DFT results

| compound | space group | case | functional | remark | result | experiment |
|---|---|---|---|---|---|---|
| Cu₂ZnSnSeS₃ | P1, no. 1 | - | DFT (r2SCAN) | - | single-crystal elastic constant C45 0.4 GPa; single-crystal elastic constant C46 0.8 GPa; single-crystal elastic constant C56 0.0 GPa | - |
| stannite-type Cu₂CdSiTe₄ | - | - | DFT (PBEsol) | doubtful | electron effective mass m* 0.05 m₀ | - |
| ZrCuAl₂ | P4/mmm, no. 123 | - | DFT (r2SCAN) | - | unsigned quadrupole coupling constant (QCC) of Cu 18.2 MHz; Cu NQR frequency ν_NQR (highest line) 9.09 MHz; aluminum electric field gradient (Vzz) 2.69 ×10²¹ V/m²; asymmetry parameter of the electric field gradient at Al 0.03; unsigned quadrupole coupling constant (QCC) of Al 9.52 MHz; Al NQR frequency ν_NQR (highest line) 2.86 MHz | - |
| zinc(II) oxide | P6₃mc, no. 186 | Al-on-Zn substitution (Al_Zn), Wyckoff position 2b at (1/3, 2/3, 0.17) | hybrid DFT (HSE06) | - | ε(+1/0) − Ev 2.41 eV; Ec − ε(+1/0) 0.03 eV | ZnO (wurtzite, P63mc): defect level below the conduction band = 53 meV, or 0.053 eV (for Al, donor, Zn site) |
| CaLaRhPt | Amm2, no. 38 | - | DFT (r2SCAN) | - | average Bader charge of Ca 1.35 e; average Bader charge of La 1.37 e; average Bader charge of Rh -1.26 e; average Bader charge of Pt -1.46 e | - |
| ZrTaRu₂ | P4/mmm, no. 123 | - | DFT (r2SCAN) | - | optical dielectric constant (real part, 633 nm) 12; ε″(633 nm) 19 | - |
| ordered Mg₀.₂₅Zn₀.₇₅S | I-42m, no. 121 | - | DFT (r2SCAN) | - | K/μ 2.40; compressional wave velocity 5.66 km s⁻¹; transverse sound velocity 2.93 km s⁻¹; Debye sound velocity vD 3.28 km s⁻¹; Debye characteristic temperature 358 K; lower limit of lattice thermal conductivity 0.86 W/mK | - |
| PdNiCuGa | I-4m2, no. 119 | - | DFT (r2SCAN) | - | electronic density of states near the Fermi level (within about 0.2 eV) 0.278 states/eV per atom; mean carrier speed at the Fermi energy 8.484 10⁵ m/s; isotropically averaged Drude plasma energy 6.657 eV; in-plane Drude plasma frequency 5.677 eV; intraband plasma frequency ωp (E ∥ c) 8.276 eV; direction-averaged ρλ 9.875 10⁻¹⁶ Ω m² | - |
| ZrTaAlC | P-3m1, no. 164 | - | DFT (r2SCAN) | - | unscreened plasma energy of the conduction electrons 3.35 eV; minimum unscreened plasma energy over polarizations 2.46 eV; lowest bulk plasmon energy 18.78 eV; total solar absorptance of an opaque surface 49 %; VLT (10 nm film) 31 %; width of the hyperbolic frequency range 0.00 eV | - |
| RuGa₂ | Fddd, no. 70 | biaxially strained by +1% in the (100) plane | DFT (PBEsol) | - | minimum optical phonon frequency ω_min at the Γ point (imaginary modes negative) 82.60 cm⁻¹ | - |
| Al₃GaN₂AsP | Cm, no. 8 | - | DFT (PBEsol) | - | electronic density of states near the Fermi level (within about 0.4 eV) 0.162 states/eV per atom; maximum phonon frequency at Γ (simulation cell) 547.9 cm⁻¹; excess enthalpy over a mechanical mixture of Cmm2 Al₃GaN₂As₂ and Cmm2 Al₃GaN₂P₂ 4.679 meV atom⁻¹ | - |
| HfNiPtGa | F-43m | - | DFT (r2SCAN) | - | Fermi-level DOS including spin-orbit effects 0.57 per eV per atom | - |
| SbScO₃ | R3m, no. 160 | - | MACE-MPA-0 (machine-learned potential) | - | isotropic shear modulus μ (Hill approximation) 36.46 GPa; Hill-averaged Young's modulus 95.55 GPa; Voigt-Reuss-Hill Poisson ratio ν_VRH 0.310; longitudinal wave speed cL in a polycrystal 5.351 km s⁻¹; aggregate shear-wave velocity VS 2.807 km s⁻¹; θD from the mean sound velocity 375.6 K | - |
| K₂NpI₂Cl₄ | C2/m, no. 12 | - | r2SCAN+rVV10 | - | cohesive energy (E_coh) 3.63 eV atom⁻¹; ρ_calc 3.82 g cm⁻³; E_form (SOC) -1.988 eV atom⁻¹ | - |
| La₃Pd₃Pt | Imm2, no. 44 | - | DFT (r2SCAN) | - | interband ε2 at 0.5 eV 64; interband ε2 at 0.75 eV 31; interband ε2 at 1 eV 20; interband ε2 at 1.25 eV 17; interband ε2 at 1.5 eV 15; interband ε2 at 2 eV 17 | - |
| C₄H₅BrClN₃ | P-1, no. 2 | at 1 GPa | r2SCAN+D3(BJ) | - | lattice parameter a 5.776 angstrom; unit-cell parameter b 6.986 angstrom; lattice parameter c 8.143 angstrom; ρ_calc 2.250 g cm⁻³; mean NN distance 1.238 angstrom; smallest first-neighbour distance of bromine 1.879 angstrom | - |
| Fe | Fm-3m | spins parallel | MS-B86bl | doubtful | atomic volume 10 Å3/atom | Fe (Im-3m): volume = 11.64 Å³/atom (10 K, diffraction) |
| LiY₇Ir₁₆O₄₈ | P31m, no. 157 | - | DFT (r2SCAN) | - | atomic volume 12 Å3/atom | - |
| ordered Mg₀.₂Cd₀.₈Te | I-4m2, no. 119 | - | DFT (PBEsol) | - | θD from the mean sound velocity 163.2 K | - |
| Ti₂Mo₄Ga₃C₃ | C2/c, no. 15 | - | DFT (r2SCAN) | - | ρλ along the worst axis 32.8 ×10⁻¹⁶ Ω m² | - |
| Ca₃Co₄Ga₄ | I-43m, no. 217 | - | DFT (r2SCAN) | - | reflectivity at 450 nm 47 %; reflectivity at 550 nm 48 %; reflectivity at 633 nm 53 %; reflectivity at 650 nm 53 % | - |
| lead-zinc melilite (Pb₂ZnSi₂O₇) | - | - | DFT (r2SCAN) | - | electron effective mass for density of states calculations 0.39 m₀; NC (300 K) 6.1e+18 per cm³; E_CB2 − E_CB1 1.27 eV; effective hole mass 3.8 m₀; hole DOS effective mass 3.7 m₀; valence band effective density of states Nv at 300 K 1.8e+20 per cm³ | - |
| Y₃GaAl₃P₇ | R3m, no. 160 | in the unit cell of In₃GaAl₃P₇ | DFT (r2SCAN) | - | electron effective mass m* 1.21 m₀ | - |
| Ni₂Sn₃ | P6₃/mmc, no. 194 | - | DFT (r2SCAN) | - | minimum Ni–Ni interatomic distance 2.52 angstrom; shortest Ni–Sn distance 2.59 angstrom | - |
| Hf₂Co₂Sn | Cmmm, no. 65 | - | DFT (r2SCAN) | metallic, and in good metals electrons carry most of the heat | K/μ 1.88; compressional wave velocity 4.23 km s⁻¹; transverse sound velocity 2.36 km s⁻¹; Debye sound velocity vD 2.62 km s⁻¹; Debye characteristic temperature 302 K; lower limit of lattice thermal conductivity 0.74 W/mK | - |
| Lu2NiMnO6 | P21/c | - | r2SCAN+U | - | unsigned quadrupole coupling constant (QCC) of Ni 4.42 MHz; Ni NQR frequency ν_NQR (highest line) 2.47 MHz; manganese electric field gradient (Vzz) 1.32 ×10²¹ V/m²; asymmetry parameter of the electric field gradient at Mn 0.37; unsigned quadrupole coupling constant (QCC) of Mn 10.5 MHz; Mn NQR frequency ν_NQR (highest line) 3.07 MHz | - |
| (10-2)-oriented MgZnB₂O₅ surface | P-1, no. 2 | - | DFT (r2SCAN) | - | surface IP 6.2 eV | - |
| C18H10N4O4Zn | P-1 | - | r2SCAN+rVV10 | - | Zn 3d orbital occupancy per atom 9.9; band center ε_3d − E_VBM of occupied Zn states -4.39 eV; C 2p orbital occupancy per atom 2.6; band center ε_2p − E_VBM of occupied C states -5.20 eV; O 2p orbital occupancy per atom 4.8; band center ε_2p − E_VBM of occupied O states -2.85 eV | - |
| AuGaSe₂ | Cc, no. 9 | - | rev-vdW-DF2 | with spin-orbit coupling | formation energy ΔEcp relative to the most competing phases 47 meV atom⁻¹ | - |
| Th₆Cd₂₃ | Fm-3m, no. 225 | - | DFT (r2SCAN) | - | incompressibility 72 GPa | - |
| AgCu₂SbTe₄ | I-42m, no. 121 | - | r2SCAN+rVV10 | - | atomic volume 29 Å3/atom | - |
| TiTa₃ | Fm-3m, no. 225 | - | DFT (r2SCAN) | - | atomic volume 18 Å3/atom | - |